Simulation summary

1. beta-cristobalite SiO2 [I-42d], +1% biaxial strain in the (001) plane: GGA-PBEsol average volume per atom 15.6 Å³/atom; vs measured: unstrained SiO2 (P3221): volume = 12.56 Å³/atom (298 K, diffraction)
2. hafnium trisulfide [P21/m, No. 11]: an optimally tuned hybrid with spin-orbit coupling computed energy gap 2.26 eV; vs measured: optical gap = 1.95 eV (ZrSe3 type, diffuse reflectance spectroscopy)
3. MnPd2Zn intermetallic [I4/mmm, No. 139]: GGA-PBE mass per unit volume 9.47 g/cm^3, signed distance to the hull of all other phases (positive above) 12 meV per atom, cohesive energy 3.52 eV/atom, density of states at the Fermi level 0.17 per eV per atom
4. vanadium tantalum nitride VTa3N4 [P-6m2, No. 187]: GGA-PBEsol (remark: without LO-TO splitting) maximum zone-center phonon frequency (no LO-TO splitting) 644 cm-1
5. UMnSiN [P4/nmm, No. 129]: r²SCAN+rVV10 maximum on-site magnetic moment 2.64 Bohr magnetons, μ_0M_s 0.79 T, magnitude of the spin polarisation of the Fermi-level density of states 16 %, E(lowest non-FM order) − E(FM) 5.9 meV per magnetic atom
6. magnesium thorium nitride MgThN2 [P3m1, No. 156]: r²SCAN+rVV10 average volume per atom 16.1 Å³/atom
7. zirconium platinum germanide ZrPtGe [F-43m, No. 216]: GGA-PBEsol effective mass of electrons 1.10 m₀
8. fluorite-type strontium chloride, (001)-plane biaxial strain: +2%: PBE+D3(BJ) (remark: without LO-TO splitting) maximum zone-center phonon frequency (no LO-TO splitting) 186 cm-1
9. sodium magnesium beryllium fluoride NaMgBeF5 [C2/c, No. 15], gap: G0W0: the Bethe-Salpeter equation (on r²SCAN's bands, from G0W0's gap) computed optical gap (first bright exciton, based on the G₀W₀ band gap) 11.04 eV
10. sudovikovite (platinum diselenide): r²SCAN+D4 mass per unit volume 9.06 g/cm^3, signed distance to the hull of all other phases (positive above) -108 meV per atom; vs measured: density = 9.53 g/cm³
11. B2 PdCu [Pm-3m]: r2SCAN meta-GGA Drude plasma frequency calculated with r2SCAN 5.99 eV, 300 K resistivity of 8-nm-wide square nanowires calculated with the r²SCAN functional 21.6 μΩ·cm, ρ_ph(77 K) from Ziman's formula with r2SCAN 0.62 μΩ·cm, phonon-limited temperature coefficient of resistivity α (r2SCAN, 300 K) 0.36 % per K, Drude momentum relaxation time at T = 300 K calculated with r²SCAN 36.7 fs, ratio of the largest to the smallest principal resistivity calculated with r2SCAN 1
12. niobium vanadium nitride NbVN2 [P-6m2, No. 187]: r²SCAN+rVV10 (remark: doubtful: it includes the strain energy of another functional's geometry) enthalpy of formation -1.30 eV/atom
13. cesium beryllium cobalt telluride Cs2BeCo2Te4 [P42/nnm, No. 134]: r²SCAN+rVV10 mass per unit volume 5.27 g/cm^3, signed distance to the hull of all other phases (positive above) 65 meV per atom, cohesive energy 3.39 eV/atom
14. HgAl(CO3)2 [R-3, No. 148]: r2SCAN meta-GGA (remark: the magnetic order is undecided) maximum on-site magnetic moment 0.30 Bohr magnetons, μ_0M_s 0.00 T
15. CsTaB2O6 [Amm2, No. 38]: r²SCAN+rVV10 mass per unit volume 4.94 g/cm^3, cohesive energy 6.70 eV/atom
16. La3CBr5 [C2/c, No. 15]: r²SCAN+rVV10 shear elastic modulus 20 GPa, Young modulus 51 GPa
17. NaAuF4 [I4/mcm]: r2SCAN meta-GGA mass per unit volume 5.98 g/cm^3, signed distance to the hull of all other phases (positive above) -98 meV per atom, cohesive energy 3.25 eV/atom; vs measured: density = 5.88 g/cm³ (KBrF4 type, powder, X-ray density)
18. Sr4Bi3Te [Pm-3m]: r2SCAN meta-GGA transparency bandwidth above the lowest plasmon energy 0.00 eV, spectral width of the hyperbolic region 0.00 eV, chroma √(a*² + b*²) 16, L* colour parameter 39, CIELAB red–green component 4, CIELAB b* -15
19. Tl2ClI [Amm2, No. 38], 2D sheet, 2 ML: rev-vdW-DF2 cleavage energy 0.29 J/m2
20. rubidium zinc sulfide Rb2Zn3S4 [Ibam, No. 72]: GGA-PBE computed smallest direct gap 2.58 eV
21. molybdenum ditelluride, 2D sheet, two monolayers stacked with a 180° twist, tellurium above tellurium: HSE06 hybrid DFT computed minimum vertical band gap 1.654 eV
22. Fe2O(AsO4) [I41md]: r2SCAN meta-GGA maximum on-site magnetic moment 3.70 Bohr magnetons, μ_0M_s 0.00 T
23. sodium indium selenide NaInSe2 [R-3m, No. 166], at the lattice parameters of NaInS2: optB88-vdW effective mass of electrons 0.31 m₀
24. vanadium molybdenum oxide V2MoO6 [P21/c, No. 14]: r²SCAN+U mass per unit volume 5.20 g/cm^3